First-principles data

At the r²SCAN level, La2Y2Si2O (I4/mmm) shows a field gradient Vzz (Si) of -0.82 ×10²¹ V/m², a field gradient's asymmetry (Si) of 0.00, a field gradient Vzz (O) of 3.50 ×10²¹ V/m², a field gradient's asymmetry (O) of 0.00, a quadrupole coupling size (O) of 2.17 MHz and a highest NQR line (O) of 0.650 MHz.
At the r2SCAN with HSE06 band edges level, v_Sr in SrMoN₃ (P1) (site 1a at 0.06 0.54 0.47) (remark: further charges may be stable) shows a zero phonon line (hole capture at charge -2) of 1.03 eV.
According to r²SCAN, La2InSbO7 (Imma) (at 600 K) has a lattice thermal conductivity within one 100 nm grain (a) of 1.9 W/(m K), a lattice thermal conductivity within one 100 nm grain (b) of 2.3 W/(m K) and a lattice thermal conductivity within one 100 nm grain (c) of 1.9 W/(m K).
At the r²SCAN level, V₂Cu₃Sb₄ (P6₃/mmc) shows a mean energy of a set of vacancies of 1.13 eV.
According to r²SCAN, Sc₄CO₃ (C2/m) has a formation energy of -2.7 eV/atom.
According to r²SCAN, a (110)-oriented film of Sc₂Au₃Ag (about 12 Å thick) has a work function of 4.2 eV.
According to HSE06 + SOC, In0.4375Ga0.5625As/In0.875Al0.125As0.6875P0.3125 on InP(110) has an electron barrier from the first layer into the second of 0.211 eV, a hole barrier from the first layer into the second of 0.099 eV, a calculated first layer's gap of 0.601 eV and a calculated second layer's gap of 0.912 eV.
According to r²SCAN, Ta₃Pd (Pm3̄n) has a density of 15.65 g/cm³, a cohesive energy of 7.16 eV/atom and a states at Fermi level of 0.86 per eV per atom.
According to r²SCAN, Sm3TlC (Pm-3m) has a band centre from the Fermi level (filled shells, C 2p) of -1.79 eV.
According to r2SCAN+rVV10, LiC5H3O4N2·H2O (P1) has a hole mass (along b) of 3.1 m_e and a hole mass (at 25° from [10−1]) of 25 m_e.
At the GGA-PBEsol level, In₂ZnTe₂ (P2₁/m) shows a density of 6.561 g/cm³, a mean distance to the nearest neighbour of 2.788 Å, a lattice constant a of 6.453 Å, a lattice constant b of 4.210 Å, a lattice constant c of 10.35 Å and a β of the conventional cell of 97.81 °.
At the GGA-PBEsol level, Ag₄Al₃ (I4mm) (+2.4% biaxial strain in the (001) plane, other dimensions held) shows a calculated band gap of 0.0 eV.
At the r²SCAN level, Ca₂FeSn₂ (C2/m) shows an electrons per atom (filled shells, Fe 3d) of 6.7, a band centre from the Fermi level (filled shells, Fe 3d) of -2.75 eV, an electrons per atom (filled shells, Sn 5s) of 1.6, a band centre from the Fermi level (filled shells, Sn 5s) of -7.35 eV, an electrons per atom (filled shells, Sn 5p) of 3.7 and a band centre from the Fermi level (filled shells, Sn 5p) of -2.05 eV.
Measurements on Mn2InSbO6 (alloy, R3) find an ordered moment of 3.2 μB (for Mn, 2 K, neutron powder diffraction). According to r2SCAN+U, Mn₂InSbO₆ (R3) has a largest atomic moment of 4.19 μB, a magnetisation of 0.00 T and a lead of parallel spins over the best other order of -18 meV per magnetic atom.
According to r²SCAN, MgTeO4 (P21/c) (at 600 K) has a lattice thermal conductivity (a) of 6.3 W/(m K), a lattice thermal conductivity (b) of 8.1 W/(m K) and a lattice thermal conductivity (c) of 11 W/(m K).
At the r2SCAN+rVV10 shifted to the HSE06 gap level, Ba₂SnS₄ (P2₁/m) shows a refractive index at long wavelengths of 2.21, an electronic permittivity of 4.86, a refractive index at 589 nm of 2.30, a birefringence at long wavelengths of 0.063, a birefringence at 589 nm of 0.061 and a Abbe number of 16.
At the r²SCAN level, Ho4Zr3O12 (P-1) shows a nearest neighbours (Zr–O) of 2.06 Å and a nearest neighbours (Ho–O) of 2.20 Å.
As measured, MoSe2 (P63/mmc) has a refractive index of 3.26 (2H, at 400 nm, Kramers-Kronig reflectivity) and a size of the birefringence of 1.44 (layered, uniaxial, at 1550 nm, optically negative, spectroscopic ellipsometry). According to r2SCAN0, 2H-MoSe₂ (remark: of the electrons alone, at long wavelengths) has a refractive index of 3.36 and a birefringence of 1.55.
Experiment gives Fe2O3 (R-3c) a smallest direct gap of 2.58 eV (corundum, photoelectrochemical spectral response) and a density of 5240 kg/m³ (trigonal, 293 K). At the HSE level, alpha-Fe₂O₃ (R3̄c) shows a calculated least direct gap of 3.44 eV, a density of 5.28 g/cm³ and an energy above competing phases of -114 meV/atom.
According to HSE, Rb5NaC2O6F2 (Pm) has a calculated smallest direct gap of 4.730 eV.
According to r²SCAN, GaAl₂P₂As (P3m1) has a lattice constant a of 3.914 Å, a lattice constant c of 9.583 Å, a density of 3.402 g/cm³ and a mean distance to the nearest neighbour of 2.380 Å.
According to PET-OMat-S+D3(BJ) (machine-learned potential), Ba₂SeH₂ (I4/mmm) (+1% biaxial strain in the (100) plane, other dimensions held) has an energy relative to the unstrained cell of 1.303 meV/atom and a mean in-plane stress, positive in tension of 0.857 GPa.
At the r2SCAN+rVV10 shifted to the HSE06 gap level, ordered LaBr₀.₅Cl₂.₅ (Pm) shows a refractive index at long wavelengths of 1.91, an electronic permittivity of 3.63, a refractive index at 589 nm of 1.94, a birefringence at long wavelengths of 0.044, a birefringence at 589 nm of 0.048 and a Abbe number of 36.
According to r²SCAN, Li₂Sc₂USe₆ (C2/m) has a mean Bader charge (Li) of 0.91 e, a mean Bader charge (Sc) of 1.81 e, a mean Bader charge (U) of 1.99 e and a mean Bader charge (Se) of -1.24 e.